ZrCoAl₅ in P4/mmm, #123 / HSE06 (remark: doubtful: it includes the strain energy of another functional's geometry) / energy of formation: -0.48 eV/atom
Ba₄CoFeN₄ in P2₁/m, #11 / HSE06 / energy of formation: -0.51 eV/atom
FrWCl₆ in C2/c, #15 / r²SCAN+U+rVV10 / energy of formation: -1.36 eV/atom
Cs₄BeAs₂ in R3̄m, #166 / LAK (remark: doubtful: it includes the strain energy of another functional's geometry) / energy of formation: -0.51 eV/atom
LiPtGa₂ in Fm3̄m, #225 / r²SCAN+rVV10 / energy of formation: -0.66 eV/atom
Sr₃Rh₄Ga₂ in C2/m, #12 / r2SCAN / energy of formation: -0.53 eV/atom
chalcopyrite TlCuSe₂ / r2SCAN / energy of formation: -0.30 eV/atom; vs observed: formation enthalpy = -97.91 kJ/mol (298 K, EMF with Cu4RbCl3I2 solid electrolyte)
HgMn₂GeO₆ in R3, #146 / HSE06 (remark: doubtful: it includes the strain energy of another functional's geometry) / energy of formation: -1.45 eV/atom
copper tantalum sulfide in I4̄2m, #121 / r2SCAN / energy of formation: -0.66 eV/atom
Ag₆In in C2/m, #12 / SG4 / energy of formation: -0.04 eV/atom
Mg₃Rh₂CuIn₃ in P6̄2m, #189 / r2SCAN / energy of formation: -0.32 eV/atom
Ba₂Sr₂P₂O in I4/mmm, #139 / mBEEF / energy of formation: -1.77 eV/atom
perovskite gadolinium scandate / r²SCAN+rVV10 / energy of formation: -3.87 eV/atom
MgNi₂Sn in P6₃/mmc, #194 / r2SCAN / energy of formation: -0.24 eV/atom
EuMgZn in P-62m / r2SCAN / energy of formation: -0.22 eV/atom
Sn₃Se₅ in P3̄m1, #164 / r²SCAN+rVV10 / energy of formation: -0.43 eV/atom
BeZnTeS in Cm / PBEsol+D3 (remark: doubtful: it includes the strain energy of another functional's geometry) / energy of formation: -0.59 eV/atom
Hf2TiGeC4 in P3m1 / WC / energy of formation: -0.02 eV/atom
SrCa2PbTe4 in P2/m / PBEsol / energy of formation: -1.34 eV/atom
C₁₄H₁₄ClN₃O in P1̄, #2 / r²SCAN+rVV10 / energy of formation: -0.17 eV/atom
Tl₃LaNp₂Te₆ in C2/m, #12 / r²SCAN+rVV10 / energy of formation: -1.12 eV/atom
Bi₂In₂Sb₂Se₉ in C2/m, #12 / r²SCAN+D4 (remark: doubtful: it includes the strain energy of another functional's geometry) / energy of formation: -0.46 eV/atom
ScCo₂B₄ in Immm, #71 / r2SCAN / energy of formation: -0.46 eV/atom
InC in P3̄m1, #164 / r²SCAN+rVV10 / energy of formation: 0.23 eV/atom